Computed values

| compound | space group | system | theory | remark | result | experiment |
|---|---|---|---|---|---|---|
| Be2ZnRb2Te4 | Ibam | - | r2SCAN+rVV10 | - | density 4.73 g cm⁻³; energy relative to the most stable decomposition products 24 meV per atom; E_coh 3.11 eV atom⁻¹ | - |
| cubic diamond (C) | - | phosphorus substitutional (P_C), in the growth that favours it most | r2SCAN with HSE06 band edges | further charges may be stable | defect formation energy at mid-gap 4.88 eV | - |
| Ba7H12Cl2 | P-6 | - | DFT-r2SCAN | - | linear pressure coefficient of Eg -45.9 meV/GPa; computed hydrostatic deformation potential of the gap (dE_g/dlnV) 1.51 eV; computed direct band gap deformation potential ∂Eg,dir/∂ln V 1.51 eV; bulk modulus −V(∂P/∂V) 32.8 GPa | - |
| CuCr2MnN | P4/mmm | - | DFT-r2SCAN | - | lowest Γ-point phonon frequency excluding acoustic modes (imaginary reported as negative) 154.6 1/cm | - |
| ordered Zr0.5Ti0.5N(100) surface | P4/mmm | terminated by half a plane of ZrN over TiN | DFT-r2SCAN | - | work function 1.97 eV | - |
| ordered BeGeAs1.5P0.5 | C2 | carbon at the phosphorus position (C_P) | DFT-HSE06 | - | (0/−1) CTL above the VBM 0.04 eV; (0/−1) CTL below the CBM 1.29 eV | - |
| cubic NaCl(110)/orthorhombic Ca2SnO4(101) | - | - | r2SCAN+rVV10 with HSE06 band edges | - | valence band offset of NaCl with respect to Ca2SnO4 -1.25 eV; conduction band offset of NaCl with respect to Ca2SnO4 0.964 eV | - |
| Rh2FeTa | P4/mmm | - | r2SCAN+SOC | - | local orbital moment on Ta for spin quantisation along the c axis -0.027 μ_B; local orbital moment on Fe for spin quantisation along the c axis 0.061 μ_B; Ta orbital magnetic moment (spin quantization axis along a) -0.023 μ_B | - |
| bromellite (BeO) | - | beryllium divacancy (Vac_Be–Vac_Be) | PBE0 | v_Be–v_Be(-3) may not be converged; v_Be–v_Be(-4) may not be converged; v_Be–v_Be can rearrange into a lower defect | (−3/−4) CTL above the VBM 4.62 eV | - |
| Nb4CN3 | Cmmm | - | WC | - | near-Fermi-level density of states (DOS, window half-width ≈ 0.2 eV) 0.398 states/eV per atom | - |
| HgGdCsSe3 | Cmcm | - | AM05 | in its own antiferromagnetic order | total magnetic moment per atom 0.00 μ_B/atom | - |
| LiH4PCO3 | P2_1/c | - | r2SCAN+rVV10 | - | atomic volume 9.7 Å^3/atom | volume 9.95 Å³/atom (85 K, diffraction) |
| SnRbSb | R3m | - | r2SCAN+rVV10 | - | electron effective mass in the ab plane 0.21 m0; conduction-band effective mass along c 0.45 m0 | - |
| Sr2B5O9(OH)·H2O | P1 | oxygen vacancy defect (Vac_O), site 1a at 0.44 0.85 0.92, in the growth that favours it most | r2SCAN with HSE06 band edges | further charges may be stable | defect formation energy at mid-gap 4.16 eV | - |
| amorphous La2O3 | - | Ru on La's site, mean over sites | DFT-HSE06 | this method missed its lab check; a learned potential made the glass | ε_vert(+3→+2) − E_VBM 1.70 eV; vertical defect level below Ec, charge state +3 to +2 3.09 eV; ε_vert(+2→+1) − E_VBM 3.00 eV; vertical defect level below Ec, charge state +2 to +1 1.78 eV; ε_vert(+1→+2) − E_VBM 1.06 eV; vertical defect level below Ec, charge state +1 to +2 3.73 eV | - |
| SrW6S8 | R-3 | - | DFT-r2SCAN | - | absorption cross section per unit volume of a small sphere in water from 400 to 700 nm 5.9 μm²/μm³; absorption cross section per unit volume of a small sphere in water from 700 to 1350 nm 2.4 μm²/μm³ | - |
| Bi2MnY6 | P-62m | - | r2SCAN+rVV10 | - | Mn atomic magnetic moment μ(Mn) -3.90 μ_B | - |
| Cu4O(SeO3)3 | P-1 | - | DFT-r2SCAN | - | formation energy from the elements -0.79 eV atom⁻¹ | - |
| Co2NiIr | I-4m2 | - | DFT-r2SCAN | - | product of resistivity and electron mean free path along the least favourable axis 8.38 ×10⁻¹⁶ Ω m²; charge-current spin polarization Pj 26 % | - |
| SnPd4La2Sb3 | P-4m2 | - | DFT-r2SCAN | - | imaginary part of the dielectric constant due to interband transitions at 3 eV 11; imaginary part of the dielectric constant due to interband transitions at 5 eV 7.8 | - |
| Na2TiSi4O11·2H2O | P42_12 | - | r2SCAN shifted to the HSE06 gap | - | direct optical absorption onset E_onset at 1 μm⁻¹ 6.26 eV; computed absorption threshold measured from the band-gap energy 0.02 eV; direct optical absorption onset E_onset at 10 μm⁻¹ 6.32 eV; direct absorption coefficient at 589 nm 0.00 per μm; ideal solar cell efficiency η (thickness L = 0.5 μm, direct absorption) 0.0 % | - |
| rhombohedral LaGaO3 | R-3c | - | DFT-r2SCAN | - | average high-frequency dielectric constant 4.647; directionally averaged long-wavelength refractive index 2.156; ne − no -0.052 | - |
| Y3Ag2 | I4/mmm | - | DFT-r2SCAN | - | electron count per formula unit in the interstitial region 0.20 | - |
| Fe3Ni | P63/mmc | - | DFT-r2SCAN | - | r2SCAN saturation magnetization μ_0M_s 2.31 T; anisotropy field μ0H_A (self-consistent r2SCAN) 0.2 T; upper bound on the magnetic energy product calculated self-consistently with r²SCAN 385 kJ/m³; magnetic hardness parameter κ (self-consistent r2SCAN) 0.22 | - |
| OsZrAs | P31m | neutral carbon in an interstitial position (C_i), 27-atom cell | DFT-PBEsol | - | near-Fermi-level density of states (DOS, window half-width ≈ 0.4 eV) 0.401 states/eV per atom | - |
| Cr4CoZnO8 | F-43m | at 300 K | r2SCAN+U | - | phonon frequency at 50% of cumulative κ_lat (grain size 100 nm) 123 1/cm; phonon frequency at 90% of cumulative κ_lat (grain size 100 nm) 276 1/cm | - |
| Nb5Rh | Cmmm | - | DFT-r2SCAN | - | PDOS(EF) of niobium 4d orbitals per eV per atom of Nb 0.71; PDOS(EF) of rhodium 4d orbitals per eV per atom of Rh 0.50 | - |
| hilgardite-type Pb2B5O9I | - | - | DFT-r2SCAN | - | Pb 6s electron count per atom (filled states) 1.9; occupied Pb 6s band centre relative to the VBM -5.75 eV; Pb 6p electron count per atom (filled states) 1.0; occupied Pb 6p band centre relative to the VBM -3.08 eV; B 2p electron count per atom (filled states) 1.1; occupied B 2p band centre relative to the VBM -5.94 eV | - |
| ZnBeS2 | P3m1 | -3% uniaxial strain along [1-100] | TASK | - | computed band-gap energy 4.08 eV | - |
| SnY2As | R-3m | - | r2SCAN+rVV10 | - | λ at the reflectance dip 610 nm; R at the reflectance dip 37 % | - |
| ordered Sr3.5Ca0.5PdO6 | R32 | hole carriers | HSE06+SOC | - | Seebeck coefficient at 300 K and a carrier concentration of 1e+18 cm⁻³ 580 μV/K; Seebeck coefficient at 300 K and a carrier concentration of 1e+19 cm⁻³ 383 μV/K; Seebeck coefficient at 300 K and a carrier concentration of 1e+20 cm⁻³ 198 μV/K; Seebeck coefficient at 300 K and a carrier concentration of 1e+21 cm⁻³ 84 μV/K | - |
| Ga2PN | Cm | - | DFT-PBEsol | - | atomic volume 15.4 Å^3/atom | - |